DFT results

[PBEsol] hexagonal LiO (space group #187), under an applied pressure of 8 GPa: volume = 7.5 Å³ per atom; vs measured: LiO (P63/mmc) at ambient pressure: volume 8.47 Å³/atom (diffraction)
[r2SCAN] trigonal Ta17Mo18CuC18 (space group #156), NSP calculation: volume = 13.1 Å³ per atom